crystal & symmetry & case & theory & result & experiment \\
\hline
monoclinic GaAlO3 & C2/m & temperature: 300 & Boltzmann equation in r²SCAN & mean phonon thermal conductivity at 300 K calculated with the r2SCAN functional 26.5 W/m-K; 300 K lattice thermal conductivity (LTC) in the lowest-κ direction from r2SCAN Boltzmann transport calculations 19.20 W/m-K; lattice thermal conductivity anisotropy ratio κ_max/κ_min at 300 K (BTE, r2SCAN) 1.93; average phonon linewidth-to-frequency ratio at 300 K from the Boltzmann transport equation with r2SCAN 0.90 %; wave-like tunneling fraction of the lattice thermal conductivity at 300 K from the Boltzmann transport equation with r2SCAN 1.00 % & - \\
LiBe2GaTe4 & I-42m & temperature: 300 & Boltzmann equation in r²SCAN & mean phonon thermal conductivity at 300 K calculated with the r2SCAN functional 13.7 W/m-K; 300 K lattice thermal conductivity (LTC) in the lowest-κ direction from r2SCAN Boltzmann transport calculations 13.42 W/m-K; lattice thermal conductivity anisotropy ratio κ_max/κ_min at 300 K (BTE, r2SCAN) 1.07; average phonon linewidth-to-frequency ratio at 300 K from the Boltzmann transport equation with r2SCAN 0.80 %; wave-like tunneling fraction of the lattice thermal conductivity at 300 K from the Boltzmann transport equation with r2SCAN 0.49 % & - \\
La2P3N7 & P-42_1m & temperature: 300 & Boltzmann equation in r²SCAN & mean phonon thermal conductivity at 300 K calculated with the r2SCAN functional 15.06 W/m-K; 300 K lattice thermal conductivity (LTC) in the lowest-κ direction from r2SCAN Boltzmann transport calculations 14.45 W/m-K; lattice thermal conductivity anisotropy ratio κ_max/κ_min at 300 K (BTE, r2SCAN) 1.06; mean phonon Γ/ω (r2SCAN, 300 K) 0.7 %; wave-like tunneling fraction of the lattice thermal conductivity at 300 K from the Boltzmann transport equation with r2SCAN 2.91 % & - \\
wurtzite AlN & P63mc & temperature: 300 & Boltzmann equation in r²SCAN & mean phonon thermal conductivity at 300 K calculated with the r2SCAN functional 336.8 W/m-K; 300 K lattice thermal conductivity (LTC) in the lowest-κ direction from r2SCAN Boltzmann transport calculations 311.55 W/m-K; lattice thermal conductivity anisotropy ratio κ_max/κ_min at 300 K (BTE, r2SCAN) 1.12; average phonon linewidth-to-frequency ratio at 300 K from the Boltzmann transport equation with r2SCAN 0.19 %; wave-like tunneling fraction of the lattice thermal conductivity at 300 K from the Boltzmann transport equation with r2SCAN 0.03 % & thermal conductivity = 285 W/(m K) (295 K) \\
InAlSeS2 & P61 & temperature: 300 & Boltzmann equation in r²SCAN & mean phonon thermal conductivity at 300 K calculated with the r2SCAN functional 3.03 W/m-K; 300 K lattice thermal conductivity (LTC) in the lowest-κ direction from r2SCAN Boltzmann transport calculations 2.75 W/m-K; lattice thermal conductivity anisotropy ratio κ_max/κ_min at 300 K (BTE, r2SCAN) 1.30; average phonon linewidth-to-frequency ratio at 300 K from the Boltzmann transport equation with r2SCAN 1.76 %; wave-like tunneling fraction of the lattice thermal conductivity at 300 K from the Boltzmann transport equation with r2SCAN 5.91 % & - \\
Cs4KSiBiAs2 & P2_1/m & temperature: 300 & Boltzmann equation in r²SCAN & mean phonon thermal conductivity at 300 K calculated with the r2SCAN functional 0.24 W/m-K; 300 K lattice thermal conductivity (LTC) in the lowest-κ direction from r2SCAN Boltzmann transport calculations 0.17 W/m-K; lattice thermal conductivity anisotropy ratio κ_max/κ_min at 300 K (BTE, r2SCAN) 1.87; average phonon linewidth-to-frequency ratio at 300 K from the Boltzmann transport equation with r2SCAN 5.35 %; wave-like tunneling fraction of the lattice thermal conductivity at 300 K from the Boltzmann transport equation with r2SCAN 33.35 % & - \\